{"formula": "scheelite calcium tungstate", "xc": "GGA-PBEsol", "shear modulus (VRH average) [GPa]": 28.52, "VRH Young's modulus [GPa]": 76.61, "elastic stiffness constant C11 [GPa]": 142.6, "elastic stiffness constant C12 [GPa]": 70.54, "elastic stiffness constant C13 [GPa]": 45.92, "elastic stiffness constant C33 [GPa]": 128.8, "experiment": "shear modulus = 37.41 GPa (tetragonal, 293 K, Hill average of single-crystal elastic constants), Young's modulus = 96 GPa, C11 = 143.9 GPa (300 K, ultrasound velocities), C12 = 55.4 GPa (single crystal, 293 K), C13 = 58.9 GPa (4.2 K, ultrasound velocities), C33 = 128 GPa (single crystal, 293 K)"}
{"formula": "GeTe (germanium telluride)", "sg": "I4mm", "xc": "optB86b-vdW", "E_form [eV/atom]": -0.1, "experiment": "GeTe (R3m): formation enthalpy = -32.64 kJ/mol (298 K)"}
{"formula": "SnGaNb₆", "sg": "Pm3̄", "xc": "r²SCAN", "average volume per atom [Å3/atom]": 18}
{"formula": "CrV3O8", "sg": "Cm", "xc": "r²SCAN+U", "magnetic moment per atom [μ_B/atom]": 0.4}
{"formula": "NbTaO₅", "sg": "I4/mmm", "xc": "r²SCAN with independent particles and HSE06's gap, at long wavelengths", "static birefringence Δn (IPA)": 0.004, "static refractive index in the independent-particle approximation": 2.10}
{"formula": "CoCuF₆", "sg": "P1̄", "xc": "r²SCAN+U", "largest atom-resolved magnetic moment [μ_B]": 3.08, "spontaneous magnetization [T]": 0.25}
{"formula": "ZnNi₂Si", "sg": "Fm3̄m", "xc": "GGA-PBEsol", "bulk resistivity at room temperature [μΩ-cm]": 10}
{"formula": "AlRbCs₂F₆", "sg": "Fm3̄m", "xc": "r²SCAN", "high-frequency dielectric constant": 2.18, "wavenumber of the lowest optical phonon at the Γ point [cm⁻¹]": 64, "maximum phonon frequency ω_max at Γ (with NAC) [cm⁻¹]": 620}
{"formula": "WHfC", "sg": "P3m1", "xc": "LDA", "E_form [eV/atom]": -0.5}
{"formula": "w-BN", "sg": "P63mc", "case": "at 7.5 GPa", "xc": "GFN1-xTB (tight binding)", "average volume per atom [Å3/atom]": 6, "experiment": "BN (F-43m) at ambient pressure: volume = 5.91 Å³/atom (diffraction)"}
{"formula": "YMgTl", "sg": "P-62m", "xc": "GGA-PBE", "average volume per atom [Å3/atom]": 26, "experiment": "volume = 24.92 Å³/atom (diffraction)"}
{"formula": "wurtzite zinc sulphide", "case": "uniaxial [0001] strain of -2%", "xc": "GGA-PBEsol", "lowest zone-centre optic mode frequency (negative when imaginary) [cm⁻¹]": 65.38, "average lattice thermal conductivity at 300 K [W/m·K]": 40.99, "κL perpendicular to c at 300 K [W/m·K]": 41.34, "c-axis κ_lat at 300 K [W/m·K]": 40.28, "direction-averaged lattice contribution to the thermal conductivity at 300 K with every element isotopically pure [W/m·K]": 47.08, "experiment": "unstrained ZnS (F-43m): thermal conductivity = 27 W/(m K) (m-ZnS grade); unstrained ZnS (wurtzite, P63mc): thermal conductivity = 27 W/(m K) (in the basal plane); unstrained ZnS (zincblende, F-43m): thermal conductivity = 26 W/(m K) (300 K)"}
{"formula": "AcPdN", "sg": "P42/mmc", "xc": "r²SCAN", "E_form [eV/atom]": -0.9}
{"formula": "AuLiCl₂", "sg": "Ibam", "xc": "r²SCAN+rVV10", "magnetic moment per atom [μ_B/atom]": 0.0}
{"formula": "IrMgP", "sg": "Pmc2₁", "xc": "r²SCAN", "magnetic moment per atom [μ_B/atom]": 0.0}
{"formula": "Ac2MgO4", "sg": "I4/mmm", "xc": "HSE", "theoretical E_gap [eV]": 3.9}